Simulation summary

compound, symmetry, system, theory, volume per atom [Å³/atom], measured
triclinic Ni2CoV3P6O24, "P1, triclinic", -, r2SCAN+U, 12, -
monoclinic Ga2Te5, "C2/m, monoclinic", -, r2SCAN+rVV10, 32, -
Heusler Fe2MnGe, -, -, SevenNet-l3i5 (machine-learned potential), 12, -
monoclinic TiGe3, "C2/c, monoclinic", -, r²SCAN, 19, -
LaAuCdSb2, P3m1, -, r²SCAN, 30, -
orthorhombic Ga3Y7N2, "Cmmm, orthorhombic", -, r²SCAN, 22, -
monoclinic KErN4H8, "C2/c, monoclinic", -, r²SCAN, 11, -
orthorhombic HfSrBaS4, "Cmmm, orthorhombic", (001) plane strained biaxially by +1%, r2SCAN+SOC, 27, -
cubic AlCu2Ir, "F-43m, cubic", -, vdW-DF3-opt1, 13, -
orthorhombic Al2AgCa8, "Immm, orthorhombic", -, r²SCAN, 32, -
orthorhombic Pb2NiBa, "Cmcm, orthorhombic", -0.5% [100] uniaxial strain, HSE03, 28, -
rhombohedral GaNdO3, "R-3c, rhombohedral", -, r²SCAN, 11, GaNdO3 (Pnma): volume = 11.44 Å³/atom (diffraction)
monoclinic WVGe4, "C2/m, monoclinic", -, HSE12, 14, -
tetragonal Ni2LaGe2, "P4/nmm, tetragonal", -, r²SCAN, 17, -
monoclinic InCuY4, "P2_1/m, monoclinic", -, PET-MAD-S 1.6 (machine-learned potential), 27, -
monoclinic Y3Li2SrS6, "C2/m, monoclinic", -, HSE, 22, -